Simulation summary

Compound  Symmetry  Case  Method  Remark  Result  observed
Bi1 Ti2 Zr1  Cmcm  -  r²SCAN+rVV10  -  density 7.95 g/cm³; energy above competing phases -46 meV/atom; cohesive energy 4.93 eV/atom; states at Fermi level 0.53 per eV per atom  -
Hf7 Si1  P21/m  -  r2SCAN  -  density 12.55 g/cm³; energy above competing phases 78 meV/atom; cohesive energy 6.37 eV/atom; states at Fermi level 0.59 per eV per atom  -
Co1 Cu1 Mn1 Se3  P21/m  -  r²SCAN+rVV10  -  density 5.76 g/cm³  -
C10H8Br2CdN2  C2/c  -  r²SCAN+rVV10  -  density 2.57 g/cm³  -
O1 Pd1  Fm-3m  -  r2SCAN  -  density 8.87 g/cm³; cohesive energy 3.64 eV/atom  O1 Pd1 (P42/mmc): density 8.2 g/cm³, cohesive energy 741 kJ/mol (heats of formation)
Ga3 Hf3 Pd2 Pt1  P-6  -  r2SCAN  -  density 12.44 g/cm³; energy above competing phases -10 meV/atom; cohesive energy 5.47 eV/atom; states at Fermi level 0.36 per eV per atom  -
N2 Ni1 Zr1  R-3m  -  r2SCAN  -  density 6.95 g/cm³; cohesive energy 5.92 eV/atom  -
amorphous Si95Ba5 oxynitride with 19% N  -  -  r²SCAN+rVV10  a learned potential made the glass  density 2.583 g/cm³; Young's modulus 82.983 GPa; mean coordination of the cations 4.112; mean bond length 1.757 Å; formation energy -2.541 eV/atom  -
Al2 V5 W1  P-4m2  -  r2SCAN  -  density 7.29 g/cm³  -
Ba6 Cu4 In1 O10 Sc3 Se4  Amm2  -  r2SCAN  -  density 6.12 g/cm³; energy above competing phases -11 meV/atom; cohesive energy 5.33 eV/atom  -
MnTeO4  P2/c  -  r²SCAN+U  -  density 5.77 g/cm³  -
A15 V3Ge  Pm-3n  uniaxially strained by -0.5% along [001]  PBEsol  -  density 7.192 g/cm³; mean distance to the nearest neighbour 2.408 Å; shortest distance from V to its first shell of neighbours 2.332 Å; longest distance from V to its first shell of neighbours 2.890 Å; mean transverse strain 0.228 %  -
Au2 O10 Se3  Cmc21  -  r²SCAN+rVV10  -  density 6.03 g/cm³; energy above competing phases 8 meV/atom; cohesive energy 3.48 eV/atom  -
Fe4 Ir1 Pd1 Si2  P-4m2  -  PBEsol  -  density 9.977 g/cm³; mean distance to the nearest neighbour 2.495 Å; lattice constant a 4.062 Å; lattice constant c 5.832 Å; mean distance from the Pd site to its 8 nearest neighbours 2.508 Å  -
Cu4 O4 S1 Se1  P21/m  -  r²SCAN+rVV10  -  density 5.47 g/cm³; energy above competing phases 36 meV/atom; cohesive energy 4.14 eV/atom  -
Ga13Sb18Se23.5Te45.5 glass  -  -  a learned potential  -  density 5.502 g/cm³; number density 30.790 atoms/nm³; mean coordination 2.873  -
phenacite (Be2SiO4)  -  -  r2SCAN  -  density 2.97 g/cm³; energy above competing phases -15 meV/atom; cohesive energy 6.39 eV/atom  density 2.96 g/cm³
Ag4 Mg1 Pd4  I4/mmm  -  r2SCAN  -  density 10.13 g/cm³; mean distance to the nearest neighbour 2.796 Å; lattice constant a 8.407 Å; lattice constant c 4.091 Å; mean distance from the Ag site to its 12 nearest neighbours 2.833 Å  -
In3 Mo2 Se3 Te4  P-6  -  r²SCAN+rVV10  -  density 6.13 g/cm³; energy above competing phases 80 meV/atom; cohesive energy 3.61 eV/atom  -
Ba2 F4 Te1 Zn1  Pm  -  r2SCAN  -  density 5.39 g/cm³; cohesive energy 4.59 eV/atom  -
Au3 In1 Pd1  Cmcm  -  r2SCAN  -  density 15.40 g/cm³; energy above competing phases -3 meV/atom; cohesive energy 3.60 eV/atom; states at Fermi level 0.27 per eV per atom  -
Co1 Mn1 Ni3 Pt4  Cm  -  r2SCAN  -  density 14.73 g/cm³; energy above competing phases 97 meV/atom; cohesive energy 5.14 eV/atom; states at Fermi level 0.68 per eV per atom  -
Ge2 Pd1  Pa-3  -  r²SCAN+rVV10  -  density 7.57 g/cm³; energy above competing phases 245 meV/atom; cohesive energy 4.23 eV/atom; states at Fermi level 0.47 per eV per atom  -
Zr5Se8  Cm  -  r²SCAN+rVV10  -  density 5.89 g/cm³; energy above competing phases 78 meV/atom; cohesive energy 5.48 eV/atom; states at Fermi level 0.45 per eV per atom  -
Pt1 Se6 Ti2  C2/m  -  r²SCAN+rVV10  -  density 6.23 g/cm³  -
Mn1 Mo1 O4  Cmcm  -  r2SCAN  -  density 4.30 g/cm³; cohesive energy 5.50 eV/atom  Mn1 Mo1 O4 (α, C2/m): density 4.05 g/cm³ (297 K, pycnometry)
AlSiOxNy glass (Al:Si = 50:50, O:N = 81:19)  -  -  r²SCAN+rVV10  a learned potential made the glass  density 2.85 g/cm³  -
wurtzite-derived Mg2SbN3  -  -  r²SCAN+rVV10  -  density 4.38 g/cm³; energy above competing phases 28 meV/atom; cohesive energy 4.05 eV/atom  -
h-ZrRuAs  -  -  r2SCAN  -  density 9.004 g/cm³; mean distance to the nearest neighbour 2.612 Å; lattice constant a 6.599 Å; lattice constant c 3.921 Å; mean distance from the As site to its 9 nearest neighbours 2.674 Å  a = 6.586, c = 3.891 Å
Sr5Sn2IF  I4/mcm  -  r2SCAN  -  density 4.22 g/cm³; energy above competing phases 93 meV/atom; cohesive energy 3.42 eV/atom; states at Fermi level 0.01 per eV per atom  -
(C6H16O2N2)(HI2O6)(IO3)  P21  -  r²SCAN+rVV10  -  density 3.00 g/cm³; energy above competing phases 419 meV/atom; cohesive energy 3.82 eV/atom  -
Ag30 Mg2 O1  P4/mmm  spin-unpolarized  r2SCAN  -  density 9.69 g/cm³; cohesive energy 2.89 eV/atom; states at Fermi level 0.238 per eV per atom  -